Simulation summary

Within r2SCAN + SOC, holes in the valence band of AgIn₂PSe₂ (space group I4̄m2, no. 119) (remark: The undoped crystal's own electrons and holes change the coefficient by 10 μV/K or more up to 10¹⁹ per cm³ at 600 K and up to 10¹⁹ at 900 K, and the second set's often at heavier doping and lower temperature too. Those values, of which some even have their sign reversed, hang on the gap, and on giving electrons and holes the same relaxation time. r2SCAN usually makes a gap too narrow. HSE06 gives these bands a gap of 0.81 eV) is found to have a Seebeck coefficient at 300 K (doping 1e+18 per cm³) of 519 μV/K, a Seebeck coefficient at 300 K (doping 1e+19 per cm³) of 330 μV/K, a Seebeck coefficient at 300 K (doping 1e+20 per cm³) of 166 μV/K and a Seebeck coefficient at 300 K (doping 1e+21 per cm³) of 71 μV/K.
Within r2SCAN+U, nickel platinum iridium oxide (NiPtIrO₆) (space group P3̄1c, no. 163) is found to have a volume of 10.8 Å³ per atom.
Li₇O₂Cl₃ (space group I4/mmm, no. 139) was studied in AM05, where its mean electronic relative permittivity equals 3.110, its long-wavelength refractive index (mean over directions) equals 1.763 and its birefringence (extraordinary less ordinary index) equals -0.004.
Heusler Co₂TiSi was studied in vdW-DF-cx, where its spin moment of Co equals 0.99 μB and its spin moment of Ti equals 0.01 μB.
Within r2SCAN+rVV10, PNO₅ (space group P1̄, no. 2) is found to have a density of 2.39 g/cm³, an energy above competing phases of 15 meV/atom and a cohesive energy of 4.40 eV/atom.
Within r2SCAN+rVV10, cesium rubidium zinc bromide (CsRbZnBr₄) (space group P2₁/m, no. 11) is found to have a nearest neighbours (Zn–Br) of 2.38 Å, a nearest neighbours (Rb–Br) of 3.40 Å and a nearest neighbours (Cs–Br) of 3.61 Å.
Within r2SCAN + SOC, intermetallic NbFeNi₂ (space group P4/mmm, no. 123) is found to have an orbital moments (spins along c, Nb) of -0.016 μB, an orbital moments (spins along c, Fe) of 0.044 μB, an orbital moments (spins along c, Ni) of 0.006 μB, an orbital moments (spins along a, Nb) of -0.007 μB and an orbital moments (spins along a, Ni) of 0.005 μB.
orthorhombic silicon diarsenide was studied in r2SCAN + SOC (remark: The undoped crystal's own electrons and holes change the coefficient by 10 μV/K or more up to 10¹⁸ per cm³ at 900 K, and the second set's often at heavier doping and lower temperature too. Those values hang on the gap, and on giving electrons and holes the same relaxation time. r2SCAN usually makes a gap too narrow. HSE06 gives these bands a gap of 1.50 eV), where its undoped Seebeck coefficient (a, 600 K) equals 630 μV/K, its undoped Seebeck coefficient (a, 900 K) equals 354 μV/K, its undoped Seebeck coefficient (c, 600 K) equals -811 μV/K and its undoped Seebeck coefficient (c, 900 K) equals -544 μV/K.
Within r2SCAN meta-GGA, intermetallic Pd₂Ag₅ (space group C2/c, no. 15) is found to have a nearest neighbours (Ag–Ag) of 2.83 Å and a nearest neighbours (Pd–Ag) of 2.83 Å.
A defect pair of a substitutional W impurity at the In site and a missing In atom in IGZO (space group P2/m, no. 10) (ordered arrangement of the alloy atoms) was studied in HSE06 hybrid DFT, where its transition level above valence band (+2/+1) equals 0.30 eV, its transition level below conduction band (+2/+1) equals 2.68 eV, its transition level above valence band (+1/0) equals 0.83 eV, its transition level below conduction band (+1/0) equals 2.15 eV, its transition level above valence band (0/-1) equals 2.91 eV and its transition level below conduction band (0/-1) equals 0.07 eV.
Within vdW-DF3-opt2, Tl2PdSe2 (space group Cmc21) is found to have a net magnetic moment of 0.00 μB per atom.
Within r2SCAN meta-GGA, a (112)-oriented surface of ruthenium osmium phosphide (RuOsP) (space group Pnma, no. 62) is found to have a work function of 4.78 eV.
Within r2SCAN+rVV10, Ba₄SiBr₄ (space group C2/m, no. 12) is found to have a field gradient Vzz (Si) of -1.00 ×10²¹ V/m² and a field gradient's asymmetry (Si) of 0.70.
calcite-type magnesium carbonate was studied in HSE06 hybrid DFT, where its volume equals 9.4 Å³ per atom. Experiment gives it a volume of 9.31 Å³/atom (297 K, diffraction).
Within r2SCAN meta-GGA, GdGaGe₂O₇ (space group P2₁/c, no. 14) (at 300 kelvin) is found to have a frequency below which heat is carried (50%) of 55 cm-1 and a frequency below which heat is carried (90%) of 133 cm-1.
Within r2SCAN+rVV10, C2H4AgN5O5 (space group Cc) is found to have a shear modulus of 9.3 GPa, a Young's modulus of 25.2 GPa, a Poisson ratio of 0.35, a density of 2.88 g/cm³, a hydrostatic bulk modulus of 24.9 GPa and a universal anisotropy index of 2.6.